First-principles data

Q: What does r2SCAN give for orthorhombic Ca₂HgF₆ (calcium mercury fluoride) (space group Immm, no. 71)?
A: The V/N is 13.7 Å³ per atom.

Q: What does r²SCAN+U give for rhombohedral MnCr₂SnO₆ (manganese chromium tin oxide) (space group R3, no. 146)?
A: The energy above the convex hull is 81 meV/atom, the density ρ is 5.78 g/cm³ and the formation energy with SOC is -2.143 eV per atom.

Task: estimate the r2SCAN result for BaZnSn (space group P63/mmc).
Answer: ħω_p (intraband, unscreened) 1.58 eV, minimum unscreened plasma energy over polarizations 0.89 eV, ħω of the lowest plasmon 10.05 eV, plasmonic quality factor −ε1/ε2 at 633 nm 0.13, percentage of solar radiation absorbed by an opaque slab 55 % and T_vis of a 10 nm film 43 %

Task: estimate the r²SCAN+U result for trigonal BaFeIrO₆ (barium iron iridium oxide) (space group P312, no. 149).
Answer: plasma frequency ωp 0.32 eV, square root of the mean-square Fermi velocity 0.84 ×10⁵ m/s, product of resistivity and mean free path 456 ×10⁻¹⁶ Ω m², smallest intraband plasma frequency 0.12 eV, maximum Drude plasma frequency 0.39 eV and best-axis ρλ 329 ×10⁻¹⁶ Ω m²

Task: estimate the optB88-vdW result for tetragonal RbK₂H₂F (space group I4/mmm, no. 139).
Answer: V/N 21.4 Å³ per atom

Task: estimate the r2SCAN result for MgCuGa2 (space group Cmcm).
Answer: V/N 15.9 Å³ per atom

Q: What does BEEF-vdW give for hexagonal close-packed aluminum?
A: The V/N is 16.4 Å³ per atom.
Measurements on Al (Fm-3m) find a volume of 16.41 Å³/atom (diffraction).

Task: estimate the r2SCAN result for tetragonal Sr₂Ni₃AgSb₄ (strontium nickel silver antimonide) (space group P-4m2, no. 115).
Answer: bulk resistivity times mean free path along the axis where the product is largest 27.4 ×10⁻¹⁶ Ω m²

Task: estimate the Boltzmann equation in the hybrid HSE06 result for rhombohedral ordered Ga₀.₅Al₀.₅As₀.₅P₀.₅ (space group R3m, no. 160).
Answer: relative coherence contribution to the lattice thermal conductivity at 300 K (BTE, HSE06) 0.15 %, maximum-to-minimum directional phonon thermal conductivity ratio at 300 K from HSE06 1.13, phonon thermal conductivity κph at 300 K in the direction of poorest heat conduction, calculated with HSE06 46.88 W m⁻¹ K⁻¹, mean fractional phonon linewidth ⟨Γ/ω⟩ at T = 300 K from HSE06 0.5 % and HSE06-BTE ⟨κl⟩ at 300 K 50.99 W m⁻¹ K⁻¹

Q: What does r2SCAN give for tetragonal Au-Zn-In compound AuZnIn₄ (space group P4/mmm, no. 123)?
A: The electronic density of states at the Fermi level N(EF) is 0.36 per eV per atom.

Q: What does r²SCAN+rVV10 give for monoclinic RbNaHgCl₄ (rubidium sodium mercury chloride) (space group P2₁/m, no. 11)?
A: The average Bader volume of Rb is 27.9 Å³, the average Bader volume of Na is 9.7 Å³, the average Bader volume of Hg is 24.8 Å³ and the average Bader volume of Cl is 34.2 Å³.

Task: estimate the r2SCAN result for tetragonal Mo₂FeGaN (molybdenum iron gallium nitride) (space group P4/mmm, no. 123).
Answer: EFG tensor eigenvalue Vzz for Mo -14.2 ×10²¹ V/m², quadrupole asymmetry parameter for molybdenum 0.99, magnitude of the Mo quadrupole coupling constant 7.53 MHz, highest Mo NQR frequency 2.00 MHz, EFG tensor eigenvalue Vzz for Fe -6.35 ×10²¹ V/m² and quadrupole asymmetry parameter for iron 0.00